Computed values

ScIn2Te4 in Imma by SevenNet-l3i5 (machine-learned potential) => volume 35 Å³ per atom
SrPd2Sb in Pna21 by DFT (r2SCAN) => volume 22 Å³ per atom
CaLa2RuO6 in P21/c by DFT (r2SCAN) => volume 14 Å³ per atom
TaIrCu4 in F-43m by mBEEF => volume 12 Å³ per atom
Pd2AuZn3 in P4/mmm, under 10 GPa by DFT (LDA) => volume 13 Å³ per atom
ordered Cs0.5Li0.5Br in P4/mmm by AM05 => volume 39 Å³ per atom
AgCuO2 in C2 by r2SCAN+U => volume 13 Å³ per atom [experiment: AgCuO2 (R-3m): volume = 12.39 Å³/atom (diffraction)]
Cs2KSc3Te6 in C2/m by DFT (r2SCAN) => volume 35 Å³ per atom